DFT results

Measurements on SnSSe (alloy, P-3m1) find a band gap of 1.59 eV (nanostructure, diffuse reflectance). Calculations on Janus SnSSe (P3m1, trigonal) (uniaxially strained by +3% along [11-20], zero transverse strain) with HSE06+D3(BJ) yield a computed band gap of 1.55 eV.
With r2SCAN, we obtain for LaCu2Ga2 (I4/mmm, tetragonal) a Ga 4s PDOS per atom integrated over occupied states of 1.2, an occupied Ga 4s band center relative to the Fermi level of -6.51 eV, a Ga 4p PDOS per atom integrated over occupied states of 2.5 and an occupied Ga 4p band center relative to the Fermi level of -2.45 eV.
With r2SCAN, we obtain for Tl2EuP4O12 (I-4, tetragonal) a ΔE to next VB (same spin) of 0.01 eV.
Calculations on the 121Sb Mössbauer resonance in BaSbSe2F (P-1, triclinic) with r2SCAN+rVV10 yield a site-averaged isomer shift δIS (rel. to InSb) of -3.94 mm/s.
Calculations on InO (I4/mmm, tetragonal) with HSE06 yield a computed band gap of 1.64 eV.
Calculations on p-type conduction in Li3AlN2 (Ia-3, cubic) with HSE06 + spin-orbit coupling yield a maximum S²σ/τ at 300 K of 36 ×10¹⁰ W/(m K² s), a maximum S²σ/τ at 600 K of 46 ×10¹⁰ W/(m K² s) and a maximum S²σ/τ at 900 K of 49 ×10¹⁰ W/(m K² s).
Calculations on Y2Ir4AlSn3 (P-4m2) with r2SCAN yield an Y 4d projected DOS at the Fermi level (states/eV per Y atom) of 0.86, an Ir 5d projected DOS at the Fermi level (states/eV per Ir atom) of 0.52, an Al 3p projected DOS at the Fermi level (states/eV per Al atom) of 0.58, a Sn 5s projected DOS at the Fermi level (states/eV per Sn atom) of 0.037 and a Sn 5p projected DOS at the Fermi level (states/eV per Sn atom) of 0.40.
Calculations on holes trapped by the film itself in a-Hf–Si–O (16.7 at.% Hf, 16.7 at.% Si and 66.7 at.% O) (average over sites) with HSE06 (remark: this method failed its lab check; a learned potential made the glass) yield an ε(+2/+1) − Ev of 0.95 eV, an Ec − ε(+2/+1) of 4.99 eV, an ε(+1/0) − Ev of 0.82 eV, an Ec − ε(+1/0) of 5.11 eV, an ε(+2/0) − Ev of 0.89 eV and an Ec − ε(+2/0) of 5.05 eV.
With r2SCAN, we obtain for Cu2PdTe2Se (C2/m) a formation energy from the elements of -0.16 eV atom⁻¹.
With r2SCAN+rVV10, we obtain for LaZnAsSe (R-3m, rhombohedral) a bulk modulus B of 36 GPa.
Calculations on TlCdBrCl2 (Cmcm, orthorhombic) with r2SCAN+rVV10 yield a Tl 6s PDOS per atom integrated over occupied states of 1.9, a centre of gravity of the occupied Tl 6s states with respect to the top of the valence band of -2.78 eV, a Tl 6p PDOS per atom integrated over occupied states of 0.8, a Cd 4d PDOS per atom integrated over occupied states of 10, a centre of gravity of the occupied Cd 4d states with respect to the top of the valence band of -7.49 eV and a Br 4p PDOS per atom integrated over occupied states of 5.6.
Calculations on Ti2Rh3Pd3 (Pmmm) with r2SCAN yield a Ti 3d projected DOS at the Fermi level (states/eV per Ti atom) of 0.42, a Rh 4d projected DOS at the Fermi level (states/eV per Rh atom) of 1.22 and a Pd 4d projected DOS at the Fermi level (states/eV per Pd atom) of 0.69.
With r2SCAN, we obtain for Ba4Zn2Ga3 (C2/m) a shear modulus G of 14.3 GPa, a Young's modulus of 35.9 GPa, a Poisson coefficient of 0.26, a D_calc of 5.24 g/cc, a bulk modulus B of 24.3 GPa and a universal anisotropy index A^U of 0.56.
With PBEsol, we obtain for TiNbGaC (P63mc, hexagonal) a lowest ω_opt(Γ) (< 0 if imaginary) of 87.28 cm⁻¹, an e-ph resistivity at 300 K (I ∥ ab) of 21.83 micro-ohm cm, an e-ph resistivity at 300 K (I ∥ c) of 19.24 micro-ohm cm, an electron-phonon coupling constant λ of 0.213 and a mean free path of electrons at 300 K of 11.21 nm.
Calculations on BaScTe2F (P4/mmm) with mTASK yield an effective mass of electrons of 0.35 m_e.
Calculations on rhombohedral Bi2Te3 (R-3m, rhombohedral) (uniaxial strain ∥ [11-20]: -3%) with SevenNet-l3i5+D3(BJ) (machine-learned potential) yield an elastic strain energy of 3.212 meV/atom and a uniaxial stress (+ tensile, − compressive) of -1.017 GPa.